{"compound": "B2 MnPd", "space_group": "Pm-3m", "system": "+1.2% biaxial strain in the (001) plane", "method": "PET-OMat-S (machine-learned potential)", "remark": "not the ground state", "average volume per atom [A^3/atom]": 15, "experiment": "unstrained MnPd (Pm-3m): volume 15.63 Å³/atom (diffraction)"}